Formula, Symmetry, Theory, Eem(Mn²⁺) [eV]
trigonal Sr2CaF6, P3112, "a hybrid's calculation of manganese's light (HSE06 ΔSCF on r2SCAN+U's structure, scaled to measurement)", 2.42